formula; space group; case; theory; remark; result; measured
glassy 77ZnO·23SnO₂; -; -; r2SCAN+rVV10; a learned potential made the glass; "lattice vibrational entropy at room temperature 2.72 k_B per atom; zero-point energy 60.4 meV/atom"; -
Sc8C3P2; C2/m; -; r²SCAN; -; "ΔE_hull 106 meV/atom; cohesive energy 5.60 eV/atom; Fermi-level density of states 0.58 per eV per atom; unrenormalised electronic heat capacity coefficient 17.8 mJ/(mol K²); crystallographic density Dx 3.14 g/cm³"; -
Mn-Al compound MnAl₃; P4₂/mnm; (001) plane strained biaxially by +1.6%; PBEsol+DMFT; -; electronic specific-heat coefficient γ 16.248 mJ/(mol K²); -
Ti-Mo-Ag-Al compound TiMoAg₃Al₃; Pmmm; -; PBEsol+DMFT; -; electronic specific-heat coefficient γ 17.728 mJ/(mol K²); -
Ag-Au-Zn compound Ag₂Au₂Zn₃; C2/m; -; r²SCAN; -; "ΔE_hull 25 meV/atom; cohesive energy 2.57 eV/atom; Fermi-level density of states 0.26 per eV per atom; unrenormalised electronic heat capacity coefficient 4.27 mJ/(mol K²); crystallographic density Dx 11.97 g/cm³; formation energy per atom including spin-orbit coupling -0.145 eV/atom"; -
rubidium copper zinc fluoride (Rb₂CuZnF₆); P4/mmm; -; r²SCAN; -; "ΔE_hull 22 meV/atom; cohesive energy 3.79 eV/atom; Fermi-level density of states 0.11 per eV per atom; unrenormalised electronic heat capacity coefficient 2.7 mJ/(mol K²); crystallographic density Dx 5.02 g/cm³"; -
Zr-Mo-Zn compound ZrMoZn₄; F-43m; -; r²SCAN; -; "ΔE_hull 6 meV/atom; cohesive energy 3.10 eV/atom; Fermi-level density of states 0.38 per eV per atom; unrenormalised electronic heat capacity coefficient 5.34 mJ/(mol K²); crystallographic density Dx 8.31 g/cm³"; -
scandium titanium zinc nitride (Sc₂Ti₄Zn₃N₃); C2/c; -; r²SCAN; -; "ΔE_hull 0.0 meV/atom; cohesive energy 5.02 eV/atom; Fermi-level density of states 0.34 per eV per atom; unrenormalised electronic heat capacity coefficient 9.7 mJ/(mol K²); crystallographic density Dx 5.30 g/cm³"; -
Ti-Cd-In compound Ti₁₀CdIn; C2/m; -; PBEsol+DMFT; -; electronic specific-heat coefficient γ 53.46 mJ/(mol K²); -
amorphous Sb19S43Se38; -; -; r2SCAN+rVV10; a learned potential made the glass; "lattice vibrational entropy at room temperature 4.75 k_B per atom; zero-point energy 30.7 meV/atom"; -
scandium gold oxide (Sc₃AuO); I4/mcm; -; r²SCAN; -; "ΔE_hull 0.0 meV/atom; cohesive energy 5.46 eV/atom; Fermi-level density of states 0.25 per eV per atom; unrenormalised electronic heat capacity coefficient 2.90 mJ/(mol K²); crystallographic density Dx 6.97 g/cm³; formation energy per atom including spin-orbit coupling -1.810 eV/atom"; -
glassy Si₄₅N₅₅ (2.805 g/cc); -; -; r2SCAN+rVV10; a learned potential made the glass; "lattice vibrational entropy at room temperature 1.26 k_B per atom; zero-point energy 105 meV/atom"; -
Y-Pt-In-Al compound Y₂Pt₄InAl; -; thin (10-10)-oriented layer, around 8 angstroms thick, outermost platinum swapped out for cobalt; PBEsol+DMFT; -; electronic specific-heat coefficient γ 53.824 mJ/(mol K²); -
barium mercury plutonium telluride (BaHgPuTe₃); P2₁/m; -; r2SCAN+rVV10; -; "ΔE_hull 51 meV/atom; cohesive energy 3.64 eV/atom; Fermi-level density of states 0.20 per eV per atom; unrenormalised electronic heat capacity coefficient 2.88 mJ/(mol K²); crystallographic density Dx 7.94 g/cm³; formation energy per atom including spin-orbit coupling -1.262 eV/atom"; -
Ba-Pt-Ga compound BaPtGa₃; Cmcm; -; r²SCAN; -; "ΔE_hull 0.0 meV/atom; cohesive energy 3.97 eV/atom; Fermi-level density of states 0.34 per eV per atom; unrenormalised electronic heat capacity coefficient 4.00 mJ/(mol K²); crystallographic density Dx 8.30 g/cm³; formation energy per atom including spin-orbit coupling -0.708 eV/atom"; -
Ti-V-Ni compound Ti₂V₃Ni; R-3m; -; r²SCAN; -; "ΔE_hull 18 meV/atom; cohesive energy 4.80 eV/atom; Fermi-level density of states 0.88 per eV per atom; unrenormalised electronic heat capacity coefficient 12.42 mJ/(mol K²); crystallographic density Dx 6.04 g/cm³"; -
LaAgAs2; Pbcm; -; r²SCAN; -; "ΔE_hull 0.0 meV/atom; cohesive energy 4.09 eV/atom; Fermi-level density of states 0.09 per eV per atom; unrenormalised electronic heat capacity coefficient 0.88 mJ/(mol K²); crystallographic density Dx 7.15 g/cm³"; Sommerfeld coefficient = 1.2 mJ/(mol K²) (from 2 to about 6 K, from the heat capacity, on a single crystal)
Hf-Ni-Pd-Al compound Hf₃NiPd₂Al₃; P-62m; -; r²SCAN; -; "ΔE_hull 4 meV/atom; cohesive energy 5.48 eV/atom; Fermi-level density of states 0.25 per eV per atom; unrenormalised electronic heat capacity coefficient 5.22 mJ/(mol K²); crystallographic density Dx 9.82 g/cm³; formation energy per atom including spin-orbit coupling -0.735 eV/atom"; -
rubidium cobalt hydride (Rb₄CoH₆); Im-3m; -; r²SCAN; -; "ΔE_hull 70 meV/atom; cohesive energy 2.16 eV/atom; Fermi-level density of states 0.17 per eV per atom; unrenormalised electronic heat capacity coefficient 4.3 mJ/(mol K²); crystallographic density Dx 2.55 g/cm³"; -
calcium gold zinc germanide (Ca₂AuZn₄Ge₃); P-4m2; -; r²SCAN; -; "ΔE_hull 26 meV/atom; cohesive energy 2.94 eV/atom; Fermi-level density of states 0.23 per eV per atom; unrenormalised electronic heat capacity coefficient 5.5 mJ/(mol K²); crystallographic density Dx 6.62 g/cm³; formation energy per atom including spin-orbit coupling -0.430 eV/atom"; -
sodium gallium fluoride (Na₃GaF₆); P2₁/c; -; r2SCAN, harmonic; -; "band-edge frequency ratio f_upper/f_lower of the first phononic bandgap calculated with r2SCAN (1 if no gap exists) 1.04; zero-point energy (r2SCAN) 48.0 meV/atom; vib. entropy (298 K, r2SCAN) 253 J/(mol K); r2SCAN harmonic volumetric specific heat at 298 K 2.963 MJ/(m³·K)"; -
yttrium rhodium germanide (Y₄Rh₉Ge₅); R-3m; -; r²SCAN; -; "ΔE_hull 13 meV/atom; cohesive energy 5.62 eV/atom; Fermi-level density of states 0.47 per eV per atom; unrenormalised electronic heat capacity coefficient 20.0 mJ/(mol K²); crystallographic density Dx 8.93 g/cm³"; -
glassy As₁₇Sb₂₃P₉Se₅₁; -; -; r2SCAN+rVV10; a learned potential made the glass; "lattice vibrational entropy at room temperature 5.05 k_B per atom; zero-point energy 26.0 meV/atom"; -
barium bismuth fluoride (BaBiF₇); Pa-3; -; r²SCAN; -; "isochoric heat capacity CV at T = 50 K 51.3 J/(mol K); isochoric heat capacity CV at T = 100 K 103.5 J/(mol K); isochoric heat capacity CV at T = 200 K 165.6 J/(mol K); isochoric heat capacity CV at T = 298 K 192.6 J/(mol K); isochoric heat capacity CV at T = 600 K 215.1 J/(mol K); isochoric heat capacity CV at T = 1000 K 221.4 J/(mol K)"; -
La3Ni2Sn4; C2/m; -; r²SCAN; -; "ΔE_hull 32 meV/atom; cohesive energy 4.50 eV/atom; Fermi-level density of states 0.68 per eV per atom; unrenormalised electronic heat capacity coefficient 14.49 mJ/(mol K²); crystallographic density Dx 7.33 g/cm³; formation energy per atom including spin-orbit coupling -0.710 eV/atom"; -
Sc-Ni-Ga compound Sc₅Ni₄Ga; P4/mmm; -; PBEsol+DMFT; -; electronic specific-heat coefficient γ 17.05 mJ/(mol K²); -
V-Pd compound VPd; Pnma; (100) surface, 4.6 Å slab; PBEsol+DMFT; -; electronic specific-heat coefficient γ 5.648 mJ/(mol K²); -
Mg-Ag-Ga compound MgAg₆Ga; P-1; -; r²SCAN; -; "ΔE_hull 75 meV/atom; cohesive energy 2.72 eV/atom; Fermi-level density of states 0.33 per eV per atom; unrenormalised electronic heat capacity coefficient 6.16 mJ/(mol K²); crystallographic density Dx 8.54 g/cm³"; -
nickel boride (Ni₂B); I4/mcm; P = 8 GPa; PBEsol+DMFT; -; electronic specific-heat coefficient γ 5.310 mJ/(mol K²); -
lanthanum zinc nickel oxide (La₂ZnNiO₆); R-3; -; r2SCAN+U; -; "isochoric heat capacity CV at T = 50 K 34 J/(mol K); isochoric heat capacity CV at T = 100 K 90 J/(mol K); isochoric heat capacity CV at T = 200 K 164 J/(mol K); isochoric heat capacity CV at T = 298 K 200 J/(mol K); isochoric heat capacity CV at T = 600 K 235 J/(mol K); isochoric heat capacity CV at T = 1000 K 244 J/(mol K)"; -
Co-Pd compound CoPd₃; P4/mmm; -; r²SCAN; -; "ΔE_hull 4 meV/atom; cohesive energy 4.28 eV/atom; Fermi-level density of states 0.93 per eV per atom; unrenormalised electronic heat capacity coefficient 8.72 mJ/(mol K²); crystallographic density Dx 11.16 g/cm³"; -
Y2Pt5Si2; P4/mmm; -; r²SCAN; -; "ΔE_hull 31 meV/atom; cohesive energy 6.28 eV/atom; Fermi-level density of states 0.41 per eV per atom; unrenormalised electronic heat capacity coefficient 8.73 mJ/(mol K²); crystallographic density Dx 13.02 g/cm³; formation energy per atom including spin-orbit coupling -1.134 eV/atom"; -